crystal & space group & observed & method & atomic volume [A^3/atom] \\
\hline
Na$_2$La$_2$Sb$_2$O & I4/mmm & - & r2SCAN & 30.0 \\
HfAl$_3$B$_8$ & P6/mmm & - & PET-OMAD-S (machine-learned potential) & 8.8 \\
KLi5P2 & R-3m & - & r2SCAN & 17.0 \\
RbTl$_3$Cr$_2$O$_8$ & P2$_1$/m & - & r²SCAN+rVV10 & 17.3 \\
RbAl(SeO$_4$)$_2$ & P$\bar{3}$m1 & - & r2SCAN & 15.9 \\
rhombohedral perovskite potassium niobate & - & KNbO3 (P4mm): volume = 12.98 Å³/atom (diffraction) & PBEsol & 12.8 \\
TiTaNb2 & Fm-3m & - & PBEsol & 17.2 \\
zinc-blende GaP & F-43m & volume = 20.24 Å³/atom (diffraction) & GFN1-xTB (tight binding) & 22.5 \\